First-principles data

formula & space group & system & observed & theory & volume [Å^3/atom] \\
\hline
Al0.969B0.031P & F-43m, no. 216 & random alloy & - & r2SCAN & 20.2 \\
In2CuGeO5 & P3m1, no. 156 & - & - & r2SCAN+rVV10 & 12.2 \\
TaFeNi2 & P4/mmm & - & - & PET-OMat-S (machine-learned potential) & 12.3 \\
matlockite-type SrClF & P4/nmm, no. 129 & - & volume 19.74 Å³/atom (diffraction) & r2SCAN+rVV10 & 19.4 \\
ScInSe2 & R3m, no. 160 & - & - & r2SCAN+rVV10 & 25.1 \\
Ca5ScIn6 & Immm & - & - & r2SCAN & 27.1 \\
C5H6N4O4 & P2_1/c, no. 14 & - & volume 10.26 Å³/atom (200 K, diffraction) & r2SCAN+rVV10 & 9.5 \\
Al2Se3 & R-3 & - & Al2Se3 (Cc): volume 24.63 Å³/atom (diffraction) & PBEsol & 20.7 \\
IrCl4F6 & P21/c & - & - & r2SCAN+rVV10 & 18.1 \\
smirnite (Bi2O2(TeO3)) & - & - & volume 16.48 Å³/atom (diffraction) & r2SCAN+rVV10 & 16.3 \\
YAgSi & P-6m2 & - & - & SevenNet-l3i5 (machine-learned potential) & 20.7 \\
TaNbCo4 & P-6m2 & - & - & r2SCAN & 13.0 \\
Al3B3As4Sb2 & P3m1, no. 156 & biaxial ε_∥ = -1.5%, (0001) plane & - & AM05 & 19.4 \\
Fr4SnTe4 & P-42_1c, no. 114 & - & - & r2SCAN+rVV10 & 53.3 \\
Rb2CO3 & P2_1/c, no. 14 & - & volume 17.97 Å³/atom (diffraction) & MS2 & 18.1 \\
La2Ir4PtGe3 & P-4m2, no. 115 & - & - & r2SCAN & 18.9 \\
Mg2ZrNi & P4mm & - & - & r2SCAN & 18.9 \\
Sr5GeSi2 & I4/mcm, no. 140 & - & - & r2SCAN & 32.5 \\
cubic PbTiO3 & Pm-3m & - & PbTiO3 (P4mm): volume 12.67 Å³/atom (158 K, diffraction) & r2SCAN & 12.2 \\
Ti3Nb2B6 & Cmmm & - & - & r2SCAN & 10.3 \\
C2H4BrN3 & P2_1/c, no. 14 & - & volume 12.22 Å³/atom (291 K, diffraction) & r2SCAN+rVV10 & 11.6 \\
BaAuP & P6_3/mmc, no. 194 & - & - & r2SCAN & 25.8 \\
Na3AgNp2Te6 & C2/m & - & - & r2SCAN+rVV10 & 30.8 \\
Hf5NbRu4 & P4/mmm & - & - & r2SCAN & 17.5 \\